DFT results

Crystal & Space group & System & experiment & Functional & Remark & Result \\
\hline
Pb3Zr2TiO9 & Cm & hole-type charge carriers & - & r2SCAN + SOC & - & highest power factor over relaxation time (with a coefficient of at least 100 microvolt per K, 600 K) 20 ×10¹⁰ W/(m K² s) \\
Nb2Mn & I4/mcm & - & - & HSE06 & - & elastic constant C13 71.48 GPa; elastic constant C33 241.9 GPa; elastic constant C44 55.66 GPa; largest spin moment on one atom 3.352 μB; Poisson's ratio (Hill average) 0.336; longitudinal speed of sound in a polycrystal 4.891 km/s \\
CrTh2N4 & I4/mmm & - & - & PBEsol & - & computed band gap 0.00 eV \\
Y4Fe3CoB4 & P-4m2 & - & - & r²SCAN & the magnetic order is undecided & magnetic moment 0.36 μB/atom \\
enargite-type Cu3PS4 & - & hole self-trapping & - & r²SCAN & no self-trapped carrier was found & trapping energy 0.00 eV \\
Y5S4 & R-3m & - & - & r²SCAN & - & elastic constant (C11) 133 GPa; elastic constant (C12) 52.3 GPa; elastic constant (C13) 65.3 GPa; elastic constant (C33) 130 GPa \\
Pd5SnP & P4/mmm & - & - & r²SCAN & - & resistivity rise at 300 K 0.36 % per K; resistivity at 77 K 3.7 μΩ cm; resistivity of 8nm wire along best of three axes at 300 K 36 μΩ cm; current weighted mean free path at 300 K 8.5 nm; Drude lifetime at 300 K 11 fs; electronic thermal conductivity by Wiedemann Franz at 300 K 36 W/(m K) \\
Cr2Mn3Ga & P4/mmm & - & - & r²SCAN & - & mean spins with what they induce (Cr) 3.14 μB \\
CoTeO & P4/nmm & - & - & r²SCAN & - & formation energy -0.47 eV/atom \\
TlF & Cmcm & - & - & rev-vdW-DF2 & - & computed band gap 2.31 eV \\
B2 ScRu & Pm-3m & - & - & r²SCAN & - & superconducting gap 0.023 meV; London penetration depth 30 nm; coherence length 4800 nm; Sommerfeld coefficient with phonon enhancement 4.6 mJ/(K² mol of formula units); states of both spins at Fermi level 0.71 per eV per atom; plasma energy 7.6 eV \\
Mn2RhSi & F-43m & - & - & r²SCAN & - & electrons per atom (filled shells, Mn 3d) 5.7; band centre from the Fermi level (filled shells, Mn 3d) -3.05 eV; electrons per atom (filled shells, Rh 4d) 8.5; band centre from the Fermi level (filled shells, Rh 4d) -3.38 eV; electrons per atom (filled shells, Si 3p) 3.3; band centre from the Fermi level (filled shells, Si 3p) -4.39 eV \\
orthorhombic PtSi (011)/rhombohedral RbSmSe2 (0001) junction, coincidence cell 2 & - & - & - & r2SCAN+rVV10 & - & shortest distance across 3.33 Å; interface dipole 3.01 eV \\
cubic KMgF3 (100) contacted by orthorhombic LaRh (010), coincidence cell 2 & - & - & - & r2SCAN+rVV10 with HSE06 band edges & this method failed a lab check: a barrier's change between two metals on one substrate & electron barrier 1.89 eV; hole barrier 7.91 eV \\
rocksalt InTe & - & +2.4% [111] uniaxial strain, lateral dimensions fixed & unstrained InTe (tetragonal TlSe-type, I4/mcm): band gap 0.4 eV (77 K, scanning tunnelling spectroscopy) & HSE06 & - & computed band gap 0.00 eV \\
Gd2S3-type Y2O3 & Pnma & Mg replacing Y, 4c lattice site at (0.18, 0.25, 0.2) in reduced coordinates & - & r2SCAN with HSE06 band edges & - & transition level above valence band (0/-1) 0.79 eV; transition level below conduction band (0/-1) 3.49 eV \\
MgNb3O8 & Cm & - & - & r²SCAN & - & magnetic moment 0.00 μB/atom \\
Cd4TeSeS2 & I-42m & S vacancy defect & - & r2SCAN+rVV10 with HSE06 band edges & further charges may be stable & zero phonon line (electron capture at charge +1) 0.99 eV; mean phonon energy (electron capture at charge +1) 12 meV; classical barrier to nonradiative capture (electron capture at charge +1) 0.02 eV \\
Sc2TiGe & Cmcm & - & - & AM05 & - & computed band gap 0.00 eV \\
Y4CuTe3 & Cmmm & - & - & HSE06 & - & volume 27.9 Å³/atom \\
Ba4LaPu3O12 & Im-3m & - & - & r²SCAN & - & sizes of spin moments (with spin-orbit coupling, Pu) 3.08 μB \\
α-Li3N & - & - & formation enthalpy -164 kJ/mol & rev-vdW-DF2 & - & formation energy -0.47 eV/atom \\
MoSi2-type Ti2Pd & I4/mmm & - & - & r²SCAN & - & compliances at 0 K (S11 + S12) 6.56 1/TPa; compliances at 0 K (S13) -4.73 1/TPa; compliances at 0 K (S33) 12.6 1/TPa \\
C3H12GaP & P21/m & - & - & r2SCAN+rVV10 & - & electron mass (at 16° from c) 0.58 m_e; electron mass (along b) 0.73 m_e; electron mass (at 16° from the normal to the bc plane) 0.97 m_e \\